Simulation summary

Task: estimate the r2SCAN+rVV10 with HSE06 band edges result for monolayer MoSSe (Se side down) on Au(110) (remark: this method failed a lab check: a barrier's change between two contacts, against spectra).
Answer: electron barrier 0.74 eV and hole barrier 1.208 eV

Q: What does r²SCAN give for As1 Se2 Si1 Y4 (P2/m)?
A: The elastic constant (C11) is 143 GPa, the elastic constant (C12) is 39.0 GPa, the elastic constant (C13) is 48.9 GPa, the elastic constant (C22) is 143 GPa, the elastic constant (C23) is 49.8 GPa and the elastic constant (C33) is 127 GPa.

Task: estimate the GFN1-xTB (tight binding) result for Al7 P5 Sb2 (R3m).
Answer: volume 22 Å³ per atom

Q: What does GGA-PBEsol give for Mo2 S5 Se1 W1 (P3m1)?
A: The hole mass (harmonic mean over directions) is 0.873 m_e.

Q: What does r²SCAN give for γ0-Li₂ZnSiO₄?
A: The mean electron mass is 0.48 electron masses.

Task: estimate the GGA-PBEsol result for CsK2TlCl4 (P2/m) (+2.4% biaxial strain in the (001) plane, other dimensions held).
Answer: lowest optical phonon at the zone centre (negative if imaginary) 23.51 cm⁻¹, mean electronic relative permittivity 2.764 and long-wavelength refractive index (mean over directions) 1.663

Task: estimate the r²SCAN result for K2 O6 Pu1 Tl1 (Fm3̄m).
Answer: energy above hull 9 meV/atom, cohesive energy 4.33 eV/atom, density 6.82 g/cm³ and formation energy with spin-orbit coupling -1.970 eV/atom

Q: What does r2SCAN+U+rVV10 give for Br6 Mn1 Na2 Pb1 (R3)?
A: The sizes of spin moments (with spin-orbit coupling, Mn) is 4.56 μB.

Q: What does HSE give for C15H17NO5S2 (P21)?
A: The computed band gap is 3.2 eV.

Task: estimate the r2SCAN+U and HSE06 result for B2 Fe1 In1 O6 (R3̄).
Answer: highest polar longitudinal frequency 1391 cm-1

Q: What does HSE give for Cl2 Cr1 F1 (Immm)?
A: The largest spin moment on one atom is 2.922 μB.

Task: estimate the r2SCAN+U result for Au1 Cu3 Fe4 O8 (R3̄m).
Answer: energy of formation -1.2 eV per atom

Q: What does r2SCAN+rVV10 give for a Rh(001) coating on MoN(101̄0) (δ-MoN type)?
A: The work of separation is 3.86 J/m², the work of adhesion (at most twice the metal's surface energy) is 3.86 J/m², the contact angle is 75 degrees and the spacing is 1.63 Å.

Q: What does r2SCAN+rVV10 give for Bi1 La2 Sb1 (R3̄m)?
A: The states at Fermi level with spin-orbit coupling is 0.14 per eV per atom.

Q: What does r²SCAN give for La3Ag4Sn2 (C2/m)?
A: The elastic constant (C11) is 102 GPa, the elastic constant (C12) is 51.5 GPa, the elastic constant (C13) is 36.1 GPa, the elastic constant (C22) is 129 GPa, the elastic constant (C23) is 49.7 GPa and the elastic constant (C33) is 87.5 GPa.

Q: What does r²SCAN give for NbFeSb (F-43m)?
A: The net moment is 0.0 μB per atom.

Q: What does r²SCAN give for Ca2 Ni3 Zn2 (C2/m)?
A: The absorption of a small sphere in water (400 to 700 nm) is 18 μm²/μm³ and the absorption of a small sphere in water (700 to 1350 nm) is 5.4 μm²/μm³.

Task: estimate the r2SCAN+rVV10 result for ordered BeSiAs₁.₅P₀.₅ (C2).
Answer: density 3.76 g/cm³, energy above competing phases 3 meV/atom and cohesive energy 4.10 eV/atom

Task: estimate the r2SCAN+rVV10 result for Fr5PdO2Se (P4/mmm).
Answer: states at Fermi level with spin-orbit coupling 0.39 per eV per atom

Q: What does r2SCAN+SOC give for La2Mg4CoRh (Amm2)?
A: The orbital moments (spins along b, Co) is 0.076 μB and the orbital moments (spins along a, Co) is 0.075 μB.

Q: What does r²SCAN give for ordered PdIn₀.₂Al₀.₈ (P4/mmm)?
A: The bulk modulus is 159 GPa.

Task: estimate the PET-MAD-S 1.6 (machine-learned potential) result for CaCu2Ge (P63/mmc).
Answer: shear modulus (Hill average) 38.14 GPa, Young's modulus (Hill average) 95.32 GPa, elastic constant C11 175.4 GPa, elastic constant C12 52.35 GPa, elastic constant C13 15.35 GPa and elastic constant C33 93.87 GPa

Task: estimate the r²SCAN result for the (011) surface of LaCo5 (Imma) (ending in half a plane of Co over La).
Answer: work function 2.6 eV

Q: What does r²SCAN give for Cu8 In1 Mg3 (R3m)?
A: The width of hyperbolic range is 0.00 eV and the mean interband ε2 from 800 to 2500 nm is 29.

Q: What does r2SCAN+U give for F6 Fe1 K2 Na1 (Fm3̄m) (remark: has imaginary modes; without LO-TO splitting)?
A: The top optical phonon is 549 cm⁻¹.

Task: estimate the r²SCAN result for Ga1 La5 (C2/m) (remark: the magnetic order is undecided).
Answer: largest atomic moment 0.22 μB, magnetisation 0.02 T, size of the spin polarisation at Fermi level 3 % and lead of parallel spins over the best other order 2 meV per magnetic atom

Q: What does an optimally tuned hybrid with spin-orbit coupling give for Sr4SnO6 (R-3c)?
A: The computed band gap is 5.5 eV.

Task: estimate the r2SCAN+SOC result for holes in LaPO4 (P6222) (remark: The holes are so heavy that they may hop rather than move in bands, which the calculation assumes).
Answer: Seebeck coefficient at 300 K (doping 1e+18 per cm³) 706 μV/K, Seebeck coefficient at 300 K (doping 1e+19 per cm³) 508 μV/K, Seebeck coefficient at 300 K (doping 1e+20 per cm³) 315 μV/K and Seebeck coefficient at 300 K (doping 1e+21 per cm³) 140 μV/K

Experiment gives Ca2Si (Pnma) a refractive index of 3.53 (film, transmission and reflection spectra).
Q: What does r2SCAN shifted to the HSE06 gap give for orthorhombic Ca₂Si?
A: The refractive index at long wavelengths is 3.56, the electronic permittivity is 12.7, the refractive index at 589 nm is 4.56, the birefringence at long wavelengths is 0.101, the birefringence at 589 nm is 1.086 and the onset of direct absorption at 1 per μm is 1.11 eV.

Q: What does r2SCAN+U give for Fe1 Li1 Nd2 O6 (R3̄)?
A: The electron density of states mass is 3.3 m_e, the effective density of conduction states at 300 K is 1.5e+20 per cm³, the distance to the next conduction band of its spin is 0.16 eV, the hole mass is 1.8 m_e, the hole density of states mass is 2.4 m_e and the effective density of valence states at 300 K is 9.5e+19 per cm³.

Task: estimate the MACE-MPA-0 (machine-learned potential) result for ordered Zn₀.₅Hg₀.₅PbO₃ (R3).
Answer: energy of formation -1.0 eV per atom

Q: What does r2SCAN+rVV10 give for Ac1 I6 K1 Li2 (R3)?
A: The mean Bader basin volume (K) is 22.7 Å³, the mean Bader basin volume (Li) is 4.3 Å³, the mean Bader basin volume (Ac) is 28.0 Å³ and the mean Bader basin volume (I) is 53.9 Å³.